Calculated properties

Calculations on Cd₃SbCl₃ (Pm) with PBEsol yield a calculated minimum direct band gap of 0.580 eV. With HSE06@PBE, we obtain for Li₂O (Fm3̄m) (uniaxial strain ∥ [111]: +4.5%) a calculated minimum direct band gap of 6.791 eV. Calculations on NaLiZnS₂ (P3m1) with HSE12 yield a calculated minimum direct band gap of 3.405 eV and a mh* (harmonic average over directions) of 0.757 mₑ. When NaLiZnS2 (alloy, P-3m1) is measured, the band gap is 3.41 eV (UV-Vis transmission). Calculations on InGa₇Se₅S₃ (P3m1) with GLLB-SC yield a calculated minimum direct band gap of 1.944 eV. With evGW0@r2SCAN, we obtain for BaCaTi₂O₆ (Pmm2) (using the BaSrTi₂O₆ cell parameters) a calculated minimum direct band gap of 4.629 eV. With GFN1-xTB (tight binding), we obtain for B₇NP₆ (I4̄m2) (uniaxial strain ∥ [001]: -2.4%) a calculated minimum direct band gap of 2.033 eV. Calculations on Ca₄AsSeSCl (I4̄m2) (uniaxial strain ∥ [100]: -0.5%) with HLE17 yield a calculated minimum direct band gap of 1.940 eV. Calculations on Al₆P₅Sb(100) (C2) (t_film = 17.7 Å) with r2SCAN+D3(BJ) yield a calculated minimum direct band gap of 1.109 eV.